Simulation summary

Zn3N2 [R-3m] by r²SCAN -> calculated E_gap 0.06 eV [observed: Zn3N2 (Ia-3): optical gap 1.25 eV (film, optical transmission)]
LaPd6Zn [P4/mmm] by r²SCAN -> calculated E_gap 0.00 eV